Calculated properties

At the HSE06 hybrid DFT level, AgV2O6 (P-1) shows an electronic permittivity of 6.88, a refractive index of 2.62, a birefringence of 0.627, a reflectance below the gap of 0.201 and an electronic polarisability of 16.5 Å³ per formula unit.
According to r²SCAN+rVV10, BL BiTeI (remark: this method failed a lab check: normal stiffness) has a normal stiffness of 34.3 GPa/nm.
According to r2SCAN meta-GGA, NbPt6Ag (P4/mmm) has an elastic constant (C11) of 326 GPa, an elastic constant (C12) of 193 GPa, an elastic constant (C13) of 203 GPa, an elastic constant (C33) of 315 GPa, an elastic constant (C44) of 101 GPa and an elastic constant (C66) of 95.0 GPa.
At the vdW-DF-cx level, 1T-MoTe2 shows a volume of 24.9 Å³/atom. Experiment gives MoTe2 (P63/mmc) a volume of 24.96 Å³/atom (diffraction).
At the r2SCAN meta-GGA level, K2Cd(SeO3)2 (R-3m) shows a shear modulus of 22.6 GPa, a Young's modulus of 59.0 GPa, a Poisson ratio of 0.31, a density of 4.16 g/cm³, a hydrostatic bulk modulus of 48.9 GPa and a universal anisotropy index of 1.1.
At the r²SCAN+rVV10 level, CuGeTe4 (C2/m) shows a width of hyperbolic range of 0.00 eV and a mean interband ε2 from 800 to 2500 nm of 61.
According to r2SCAN meta-GGA, Lu2Pt (Pnma) has a states at the Fermi level per eV per atom of its element (Lu 5d) of 0.88, a states at the Fermi level per eV per atom of its element (Lu 4f) of 0.003 and a states at the Fermi level per eV per atom of its element (Pt 5d) of 0.13.
According to r²SCAN+U, BaCaCo2F8 (P-1) has an elastic constant (C44) of 32.6 GPa, an elastic constant (C55) of 35.2 GPa, an elastic constant (C66) of 21.8 GPa, an elastic constant (C14) of -3.0 GPa, an elastic constant (C15) of 1.9 GPa and an elastic constant (C16) of -5.2 GPa.